First-principles data

LaSe(100)/InP(110) interface by r²SCAN+rVV10 -> shortest interatomic distance across the interface 2.93 angstrom, interface dipole barrier -2.08 eV
Cu3V2O9(O2) (C2/m) by HSE06 hybrid DFT -> maximum absolute site-projected moment within Cu spheres 0.73 μB, maximum absolute site-projected moment within O spheres 0.57 μB
monoclinic Ag1 Ni1 O2 (P21/m, #11) by r2SCAN meta-GGA -> volume 11.6 Å3/atom; vs expt.: Ag1 Ni1 O2 (R-3m): volume = 11.45 Å³/atom (diffraction)
rhombohedral Ga1 N1 Ti2 (R3m, #160) by DFT (PBEsol) -> softest optical mode frequency at q = 0 (negative if unstable) 121.7 cm^-1
orthorhombic F5 Mn1 V1 (Immm, #71) by r²SCAN+U -> Mn 3d PDOS per atom integrated over occupied states 5.1, DOS-weighted average of E − E_VBM over occupied Mn 3d states -2.92 eV, V 3d PDOS per atom integrated over occupied states 2.9, DOS-weighted average of E − E_VBM over occupied V 3d states -2.45 eV, F 2p PDOS per atom integrated over occupied states 5.7, DOS-weighted average of E − E_VBM over occupied F 2p states -5.10 eV
NdSmBr3 (C2/m) by r²SCAN+rVV10 -> electron effective mass along the b axis 0.82 m_0, effective mass of electrons at an angle of 13° to the crystallographic c axis 1.9 m_0, electron effective mass at 13° from the normal to the bc plane 8.2 m_0
AgHg2BS4 (Pmn21), B vacancy, in the growth that favours it most by r²SCAN with HSE06 band edges (remark: further charges may be stable) -> defect formation energy E^f for a mid-gap Fermi level 1.73 eV
trigonal Ge2 La6 S14 Ti1 (P3, #143) by r2SCAN meta-GGA -> DOS-weighted average of E − E_VBM over occupied Ge 4s states -11.38 eV, Ge 4p PDOS per atom integrated over occupied states 2.1, S 3p PDOS per atom integrated over occupied states 4.6, DOS-weighted average of E − E_VBM over occupied S 3p states -3.56 eV